SrTaCu2As3 in P1 by r²SCAN -> E_f -0.6 eV/atom
NdRh2P2 in P4/nmm by r²SCAN -> E_f -1.2 eV/atom
trigonal antimony triiodide by r2SCAN+rVV10 -> E_f -0.4 eV/atom [experiment: formation enthalpy = -100.4 kJ/mol, or -0.2601 eV/atom (298 K)]
Rh2AgZn3 in Cmmm by r²SCAN -> E_f -0.4 eV/atom